| Formula | Symmetry | lab value | Theory | Remark | Result |
|---|---|---|---|---|---|
| Y2Cu2Sn | Cmmm | - | PET-OMat-S (machine-learned potential) | - | enthalpy of formation -0.50 eV atom⁻¹ |
| K2BeCl4 | P2_1/m | - | r2SCAN+rVV10 | - | electron effective mass at 9° from [10−1] 0.44 m0; electron effective mass at 20° from the normal to the bc plane 0.46 m0; effective mass of electrons along the crystallographic b axis 0.47 m0 |
| Sc6MoO12 | R-3 | - | LDA | doubtful: it includes the strain energy of another functional's geometry | enthalpy of formation -3.64 eV atom⁻¹ |
| Fr2Ga2As2O | C2/m | - | r2SCAN+rVV10 | - | occupation n_4s per Ga atom 0.9; occupied Ga 4s band center relative to the valence band maximum -6.24 eV; occupation n_4p per Ga atom 1.6; occupied Ga 4p band center relative to the valence band maximum -4.58 eV; occupation n_4s per As atom 1.6; occupied As 4s band center relative to the valence band maximum -9.80 eV |
| lithiomarsturite (LiCa2Mn2Si5O14(OH)) | - | volume 11.24 Å³/atom (293 K, diffraction) | r2SCAN+U | - | mean atomic volume 11.4 Å3/atom |
| Rb2ThI4Br2 | C2/m | - | r2SCAN+rVV10 | - | enthalpy of formation -1.72 eV atom⁻¹ |
| Ti4V3Ni5 | Amm2 | - | r²SCAN | - | average Bader charge of Ti 1.21 e; average Bader charge of V 0.27 e; average Bader charge of Ni -1.13 e |
| Mn2CoB2 | P4/mbm | - | r²SCAN | - | μ_Mn 2.78 Bohr magnetons; μ_Co 1.66 Bohr magnetons; μ_B -0.14 Bohr magnetons |